Q: What does r2SCAN meta-GGA give for Sr2P6O17 (space group P21)?
A: The volume is 13 Å³/atom.
As measured, Sr2P6O17 (P21) has a volume of 12.90 Å³/atom (diffraction).

Task: estimate the SG4 result for ZrCuGa2 (space group P4/mmm) (at 1.5 GPa).
Answer: lowest optical phonon at the zone centre (negative if imaginary) 103.4 cm⁻¹